Simulation summary

## W2Ba3O9 (space group R-3c, #167), H_i defect
r2SCAN with HSE06 band edges results
transition level above valence band (+1/-1): 3.83 eV
transition level below conduction band (+1/-1): 1.18 eV

## BiLi2RbBr3Cl3 (space group P1, #1)
PBEsol results
static dielectric constant: 9.1

## Sr6SeS5 (space group C2/m, #12), V_Sr defect, lattice site 8j, frac. coords. 0.25 0.33 0.75, grown under conditions where the defect forms most readily
r2SCAN+rVV10 with HSE06 band edges results
formation energy with Fermi level at valence band top (charge -2): 4.80 eV

## SrS4O13 (space group C2/c)
r2SCAN results
mean Bader basin volume (Sr): 17.0 Å³
mean Bader basin volume (S): 4.0 Å³
mean Bader basin volume (O): 15.9 Å³

## ThAgSbO (space group P4/nmm)
r2SCAN results
net magnetic moment: 0.00 μB per atom

## Au3PdSr2Sb4 (space group P-4m2, #115)
r2SCAN+rVV10 results
states at the Fermi level per eV per atom of its element (Sr 4d): 0.24
states at the Fermi level per eV per atom of its element (Pd 4d): 0.32
states at the Fermi level per eV per atom of its element (Au 5d): 0.099
states at the Fermi level per eV per atom of its element (Sb 5s): 0.030
states at the Fermi level per eV per atom of its element (Sb 5p): 0.41

## amorphous Ni-Ti-Ta-N (12 at.% Ti, 11 at.% Ta and 9 at.% N, balance Ni)
r2SCAN results
remark: a learned potential made the glass; this method failed its lab check
total thermal conductivity at 300 K: 5.17 W/(m K)
electronic thermal conductivity at 300 K: 4.44 W/(m K)
vibrational thermal conductivity at 300 K: 0.73 W/(m K)

## Sn2ZnSc6 (space group P-62m, #189)
r2SCAN results
sizes of spin moments (with spin-orbit coupling, Sc): 0.45 μB
net spin moment (with spin-orbit coupling): 4.87 μB per formula unit

## MgTe (space group R3m)
PET-OMAD-S (machine-learned potential) results
elastic Debye temperature: 175.9 K

## In3B3AlAs7 (space group R3m, #160)
PBEsol results
computed band gap: 0.00 eV

## PbFr2I2Cl2 (space group I4/mmm, #139)
r2SCAN+rVV10 results
nearest neighbours (Pb–Cl): 2.84 Å
nearest neighbours (Pb–I): 3.21 Å
nearest neighbours (Fr–Cl): 3.76 Å

## NaAg2PtBr8 (space group P2/m)
r2SCAN+rVV10 results
resistivity times mean free path along worst axis: 396 ×10⁻¹⁶ Ω m²

## Fe2P-type Pt2Ge (space group P-62m, #189), free holes
HSE06 + SOC results
Seebeck coefficient at 600 K (doping 1e+18 per cm³): 5 μV/K
Seebeck coefficient at 600 K (doping 1e+19 per cm³): 5 μV/K
Seebeck coefficient at 600 K (doping 1e+20 per cm³): 5 μV/K
Seebeck coefficient at 600 K (doping 1e+21 per cm³): 5 μV/K

## PuNiYO6 (space group P-31c, #163)
HSE06 results
computed least direct gap: 2.68 eV

## AlNb5 (space group Cmmm, #65), (010)-oriented surface, film 13.6 angstroms in thickness
r2SCAN results
work function: 4.78 eV

## barium diselenide (BaSe2) (space group C2/m, #12)
r2SCAN+rVV10 results
volume: 31.7 Å³ per atom
experiment: BaSe2 (C2/c): volume 33.10 Å³/atom (diffraction)